DFT results

r²SCAN predicts that orthorhombic RuC2 [Pmmn, no. 59] has an E_form of 0.5 eV atom⁻¹. r²SCAN predicts that rhombohedral TlIO3 [R3m, no. 160] has an E_form of -0.6 eV atom⁻¹. In the lab, TlIO3 (R3m) shows a formation enthalpy of -267.4 kJ/mol (298.15 K, evaluated thermochemical data). r2SCAN+rVV10 predicts that monoclinic C6H9N2O5P [Cc, no. 9] has an E_form of -0.7 eV atom⁻¹. r²SCAN gives trigonal LaScAu2Ga2 [P-3m1, no. 164] an E_form of -0.9 eV atom⁻¹.